DFT results

compound  symmetry  system  theory  remark  result  experiment
KNaAl2H8  R-3m  -  HSE06 hybrid DFT  -  calculated VBM–CBM gap 5.9 eV  -
LiGd(CO3)2  C2/c  -  r2SCAN meta-GGA  -  effective density of states in the valence band at room temperature 6.2e+19 per cm³; energy separation to the next valence band of the same spin 0.19 eV; energy distance to the opposite-spin VBM 0.14 eV  -
AgAu  P4/nmm  -  LAK  doubtful  average band velocity magnitude at E_F 11.49 10⁵ m/s  -
GaSe  C2/m  at 600 K  r2SCAN+rVV10  -  size of cubic forces relative to harmonic forces in per cent for classical thermal motion 24; percentage of the inverse lifetime of heat-carrying phonons due to four-phonon collisions 13; Wigner coherence term as a percentage of total κ_L 3  -
9R-BaSiO3  -  Al substituting for Si (AlSi), site 6c at 0 0 0.38  r2SCAN with HSE06 band edges  further charges may be stable; Its formation energy is below zero at every Fermi level, so either the crystal takes up this defect in bulk, or a competing phase that would limit it isn't listed  E_ZPL (electron capture, initial charge 0) 4.34 eV; relaxation energy for electron capture in charge state 0 1.41 eV; mean phonon energy E_ph for capture of an electron by the 0 charge state 75 meV; lower bound on the electron–phonon coupling strength (Huang–Rhys S) for electron capture at defect charge 0 18.7; classical barrier for nonradiative electron capture in the 0 charge state 1.52 eV; emission peak energy for radiative electron capture in charge state 0 2.93 eV  -
BiO(NO3)  Pcca  -  r2SCAN+rVV10 and r2SCAN  -  Fröhlich polaron constant α of conduction electrons 4.67; polaron binding energy for electrons 230 meV; α_h 7.07; average LO phonon energy 46 meV  -
TeO3  Pnna  at 300 K  r2SCAN meta-GGA  -  lattice thermal conductivity κ_L of an individual 100 nm crystallite along the a axis 11 W/mK; κ_L ∥ b (within one 100 nm grain) 9.4 W/mK; intragrain lattice thermal conductivity along c for a grain size of 100 nm 8.9 W/mK  -
K2LiAlP2  Ibam  -  r2SCAN meta-GGA  -  magnitude of the Li quadrupole coupling constant 0.121 MHz; highest Li NQR frequency 0.060 MHz; principal EFG component V_zz at the Al site 0.185 ×10²¹ V/m²; Al quadrupolar asymmetry parameter η_Q 0.60; magnitude of the Al quadrupole coupling constant 0.657 MHz; highest Al NQR frequency 0.186 MHz  -
I-42m Ag2BaGeS4(110) grown on C2/m Zn2V2O7(021)  -  -  r2SCAN+rVV10  -  work of separation 0.82 J/m2; shortest nearest-neighbour distance across the interface 2.26 Å; dipole-induced potential shift at the interface -0.93 eV  -
LaMnNP  P4/nmm  neutral La vacancy (VLa), 32-atom cell  HSE06 hybrid DFT  -  density of states within about 0.4 eV of the Fermi energy 0.144 states/eV per atom; spin polarization P close to the Fermi level -17.94 %; total spin magnetic moment of the cell 14.63 μB; maximum site-projected spin moment 2.268 μB  -
SnGeTe3  P-31m  -  r2SCAN+rVV10  -  avg. Bader vol. (Sn) 23.9 Å^3; avg. Bader vol. (Ge) 20.0 Å^3; avg. Bader vol. (Te) 38.4 Å^3  -
SrCaTe2  R-3m  at 600 K  r2SCAN+rVV10  -  size of cubic forces relative to harmonic forces in per cent for classical thermal motion 28; percentage of the inverse lifetime of heat-carrying phonons due to four-phonon collisions 19; Wigner coherence term as a percentage of total κ_L 4  -
Hf7N8  P-1  -  r2SCAN meta-GGA  -  K_0 250 GPa  -
K2NiTeO6  R3  -  r2SCAN+U  -  n(Te 5p) per atom summed over filled states 1.2; centre of gravity of the occupied Te 5p states with respect to the top of the valence band -4.74 eV; n(O 2p) per atom summed over filled states 5.0; centre of gravity of the occupied O 2p states with respect to the top of the valence band -2.04 eV  -
ZnC4O4·2H2O  C2/c  -  r2SCAN meta-GGA  -  single-crystal elastic constant C46 -4.7 GPa  -
Ti2CrMn2Fe  C2/m  on the lattice of Zr2CrMn2Fe  r2SCAN meta-GGA  doubtful  min. optical phonon freq. at Γ (imag. as negative) 72.47 cm^-1  -
Ba2CeNpS6  P2_1/c  -  r2SCAN+rVV10  -  magnetisation μ_0M 0.13 T  -
Mg2ZnNpO6  R3  -  r2SCAN+U  -  distance between the nearest magnesium and oxygen atoms 2.03 Å; distance between the nearest zinc and oxygen atoms 2.05 Å; distance between the nearest neptunium and oxygen atoms 2.06 Å  -
CaCuSF  P4/nmm  S-on-F antisite defect (SF)  HSE06 hybrid DFT  further charges may be stable  (-/0) charge transition level above the VBM 0.11 eV; (-/0) charge transition level below the CBM 2.79 eV  -
NaBa4Sb3O12  Im-3m  -  r2SCAN meta-GGA  -  heat of formation -2.4 eV atom⁻¹  -
Co8Pt3  C2/m  -  r2SCAN meta-GGA  -  DOS at E_F 0.79 per eV per atom  -
W0.5Mo0.5Se2/SnS2 vdW heterojunction  -  -  HSE06 with r2SCAN's spin-orbit shift  -  calculated band gap of the bottom layer 2.457 eV; calculated band gap of the top layer 1.759 eV  -
ferroelectric orthorhombic ZrO2  -  O diffusion via vacancies, ion charge: -2, path: the easiest  r2SCAN on a learned potential's paths  -  migration energy barrier 0.62 eV  -
Mg2ZnCdS4  I-4  -  GGA-PBEsol  -  min. optical phonon freq. at Γ (imag. as negative) 77.90 cm^-1; average high-frequency dielectric constant 5.037; long-wavelength refractive index n_∞ averaged over polarisation directions 2.244; extraordinary minus ordinary refractive index 0.013  -
Ba2PtAu3  Pmm2  -  r2SCAN meta-GGA  -  product of resistivity and electron mean free path along the least favourable axis 52.4 ×10⁻¹⁶ Ω m²  -
NaAgGa2S4  I-4  -  GGA-PBEsol  -  static dielectric constant 9  -
FrHTe  Amm2  -  r2SCAN+rVV10  -  n(H 1s) per atom summed over filled states 1.0; centre of gravity of the occupied H 1s states with respect to the top of the valence band -7.63 eV; n(Te 5s) per atom summed over filled states 1.9; centre of gravity of the occupied Te 5s states with respect to the top of the valence band -10.25 eV; n(Te 5p) per atom summed over filled states 4.8; centre of gravity of the occupied Te 5p states with respect to the top of the valence band -1.49 eV  -
Sc2IrPd  P4/mmm  -  r2SCAN meta-GGA  -  ε_1 at 633 nm -2.8; imaginary permittivity ε″ at 633 nm 12  -
Pt2NiAl  Cmmm  -  r2SCAN meta-GGA  -  imaginary part of the dielectric constant due to interband transitions at 0.5 eV 39; imaginary part of the dielectric constant due to interband transitions at 0.75 eV 36; imaginary part of the dielectric constant due to interband transitions at 1 eV 32; imaginary part of the dielectric constant due to interband transitions at 1.25 eV 29; imaginary part of the dielectric constant due to interband transitions at 1.5 eV 28; imaginary part of the dielectric constant due to interband transitions at 2 eV 22  -
Li3LaSb2  P-3m1  -  r2SCAN meta-GGA  -  hole effective mass m_h* in the (001) plane 1.2 mₑ; c-axis hole mass m_h,c 0.18 mₑ  -
Pd2In3  P6_3/mmc  -  optB88-vdW  doubtful: it includes the strain energy of another functional's geometry  heat of formation -0.3 eV atom⁻¹  Pd2In3 (P-3m1): formation enthalpy -285 kJ/mol (300 K, high-temperature direct drop calorimetry)
MgBeO2  I-42d  -  HSE06 hybrid DFT  -  calculated direct band gap 6.51 eV  -